DFT results

Within r²SCAN+rVV10, C16H15N3 [P-1] is found to have a calculated direct band gap of 2.37 eV. Within r²SCAN+rVV10 with HSE06 band edges, a cubic NiAl(110) contact to rhombohedral LaSb5O12(10-14) (remark: this method failed a lab check: a barrier's change between two metals on one substrate) is found to have a Schottky barrier to the conduction band of 1.34 eV and a Schottky barrier to the valence band of 3.37 eV. monoclinic Na3YSb2Te6 [C2/m] was studied in r²SCAN+rVV10, where its V/N equals 31.2 Å³ per atom. Within r2SCAN, rhombohedral LaMg2Ag2In2 [R-3m] is found to have a magnitude of e²qQ/h at the Mg site of 1.29 MHz, a maximum magnesium nuclear quadrupole resonance (NQR) frequency of 0.388 MHz, a silver electric field gradient (V_zz) of 3.14 ×10²¹ V/m², an EFG asymmetry parameter η at the Ag site of 0.00, an indium electric field gradient (V_zz) of 0.27 ×10²¹ V/m² and an EFG asymmetry parameter η at the In site of 0.00. Within r2SCAN, Y6SbP2S3 [C2/m] is found to have an average Y Bader charge of 1.78 e, an average Sb Bader charge of -1.76 e, an average P Bader charge of -2.05 e and an average S Bader charge of -1.61 e. Within r2SCAN, orthorhombic Ca3GeO4Cl2 [Pnma] is found to have an O rms displacement from equilibrium along a, ⟨u_a²⟩^(1/2), at 298 K of 0.104 Å, a u_rms(O) along b at 298 K of 0.091 Å, a √⟨u_c²⟩ of O at 298 K of 0.097 Å, a Cl rms displacement from equilibrium along a, ⟨u_a²⟩^(1/2), at 298 K of 0.138 Å, a u_rms(Cl) along b at 298 K of 0.174 Å and a √⟨u_c²⟩ of Cl at 298 K of 0.139 Å. Within MS-PBEl, hexagonal Mn3Ga [P63/mmc] is found to have a net magnetic moment μ of 1.36 μB/atom. Measurements on Mn3Ga (D022, I4/mmm) find a saturation moment per atom of 0.26 μB. Within r2SCAN, monoclinic ordered Zr2Te2.5S0.5 [C2/m] ((010) in-plane biaxial strain of +3%, no out-of-plane cell relaxation) (remark: doubtful) is found to have an electronic density of states near the Fermi level (within about 0.2 eV) of 0.342 states/eV per atom. Within r2SCAN, monoclinic Ti2S3 [Cc] is found to have an elastic constant C46 of 0.4 GPa. Within r2SCAN, trigonal Sr3Al3Ge2SbO14 [P321] (remark: signs depend on the cell's orientation) is found to have a frequency-doubling coefficient d11 of -1.14 pm/V. Within r2SCAN, half-Heusler DyAuPb is found to have a V/N of 25.9 Å³ per atom. Measurements on it find a volume of 25.38 Å³/atom (diffraction). Within r2SCAN, monoclinic Sr2Ni3Al9 [C2/c] is found to have a DOS at the Fermi level of 0.20 per eV per atom. The (11-20) surface of rhombohedral KGdS2 [R-3m] (slab thickness = 4.0 Å) was studied in HSE06, where its surface ionization potential (IP) equals 5.70 eV. trigonal LiYbAg2P2 [P-3m1] was studied in PBEsol, where its lowest zone-centre optic mode frequency (negative when imaginary) equals 76.36 1/cm. Within r²SCAN+U, orthorhombic NaCuPO4 [P212121] is found to have an antiferromagnetic-to-paramagnetic transition temperature of 19 K, a T_MF of 27 K, a T_CW of -15 K, a magnon bandwidth of 15 meV, a maximum spin-wave velocity of 5.4 km s⁻¹ and a spin-wave velocity along the slowest direction of 3.8 km s⁻¹. Within r²SCAN+U, tetragonal Cs2RbMn2F7 [I4/mmm] is found to have an energy above the hull (EAH) of 1 meV per atom and a density of 4.61 g/cm³. Within r²SCAN+rVV10 shifted to the HSE06 gap, monoclinic Cu2NpCl6 [P21/c] is found to have a RI (long-wavelength limit) of 2.08, an ε_∞ of 4.31, a real refractive index (589 nm) of 2.36, a zero-frequency electronic birefringence Δn(0) of 0.221, a Δn at 589 nm of 0.495 and an optical absorption edge at 1 μm⁻¹ (direct transitions only) of 2.27 eV. a ferroelectric orthorhombic HfO2(110)/monoclinic Cu2GeS3(010) heterostructure was studied in r²SCAN+rVV10 with HSE06 band edges, where its valence band lineup (HfO2 measured from Cu2GeS3) equals -3.22 eV and its conduction band lineup (HfO2 measured from Cu2GeS3) equals 1.59 eV. rhombohedral Rh3In3Sn [R-3m] was studied in r2SCAN, where its N_4d(E_F) of Rh in states/(eV·Rh atom) equals 0.56, its N_5s(E_F) of In in states/(eV·In atom) equals 0.037, its N_5p(E_F) of In in states/(eV·In atom) equals 0.26, its N_5s(E_F) of Sn in states/(eV·Sn atom) equals 0.059 and its N_5p(E_F) of Sn in states/(eV·Sn atom) equals 0.34. Cs3Nb9Sb7 [P-6m2] (no spin) was studied in r²SCAN+rVV10, where its formation energy equals -0.36 eV atom⁻¹. tetragonal Cu2AuGa [I-4m2] was studied in r2SCAN, where its mean imaginary part of the interband dielectric function from 800 to 2500 nm equals 30. Cu9Ta16O48 [Fmmm] was studied in r2SCAN, where its V/N equals 11.7 Å³ per atom. Within HSE06+SOC, conduction-band electrons in triclinic Ba2Te3 [P-1] is found to have a 900 K Seebeck coefficient when doped to 1e+18 carriers per cubic centimeter of -646 μV K⁻¹, a 900 K Seebeck coefficient when doped to 1e+19 carriers per cubic centimeter of -449 μV K⁻¹, a 900 K Seebeck coefficient when doped to 1e+20 carriers per cubic centimeter of -256 μV K⁻¹ and a 900 K Seebeck coefficient when doped to 1e+21 carriers per cubic centimeter of -96 μV K⁻¹. Within r2SCAN, tetragonal LaRuZnGa2 [P4/mmm] is found to have an avg. Bader vol. (La) of 25.3 Å^3, an avg. Bader vol. (Ru) of 21.1 Å^3, an avg. Bader vol. (Zn) of 18.7 Å^3 and an avg. Bader vol. (Ga) of 20.5 Å^3. Within optPBE-vdW, neutral N in an interstitial position (N_{i}) in tetragonal CaNiRuGe2 [I-4m2] (calculated in a cell of 25 atoms) is found to have an electronic density of states near the Fermi level (within about 0.4 eV) of 0.442 states/eV per atom. orthorhombic ScHfGaGe3 [Amm2] was studied in r2SCAN, where its Ga 4p PDOS per atom integrated over occupied states equals 2.1, its band center ε_4p − E_F of occupied Ga states equals -3.63 eV, its Ge 4s PDOS per atom integrated over occupied states equals 1.4, its band center ε_4s − E_F of occupied Ge states equals -8.53 eV, its Ge 4p PDOS per atom integrated over occupied states equals 2.8 and its band center ε_4p − E_F of occupied Ge states equals -3.24 eV. Within r²SCAN+rVV10, Ge18S26Se29Te27 glass (remark: a learned potential made the glass) is found to have an average Born effective charge of Ge of 2.66 e, an average Born effective charge of S of -1.45 e, an average Born effective charge of Se of -0.87 e and an average Born effective charge of Te of 0.57 e. Within LDA, WC-type ZrS ((10-10)-plane biaxial strain: -2%) is found to have an electronic density of states near the Fermi level (within about 0.2 eV) of 0.146 states/eV per atom, an energy relative to the unstrained structure of 13.19 meV per atom, a mean biaxial stress (tension positive) of -6.223 GPa and a ⟨v_F⟩ of 2.846 10⁵ m/s. Within r2SCAN, the (11-20) surface of La3FeSiS7 [P63] (ending in half a plane of Fe2Si2S2 over 2 S, from the bulk band edges) is found to have a surface electron affinity χ of 3.77 eV. Within r²SCAN+U, monoclinic Ag3NiF6 [P21/c] is found to have a CBM effective mass of 2.50 m_e. tetragonal ordered Hf0.5Ti0.5Ru [P4/mmm] (lattice parameters set to HfRu2In values) was studied in PBEsol, where its phonon-limited basal-plane resistivity at 300 K equals 7.463 μΩ·cm, its 300 K lattice-scattering resistivity along c equals 8.210 μΩ·cm, its electron-phonon interaction constant lambda equals 0.152 and its electronic mean free path at T = 300 K equals 30.41 nm. Within r2SCAN, tetragonal TiNiRh2 [P4/mmm] is found to have a bulk modulus B_0 of 230 GPa.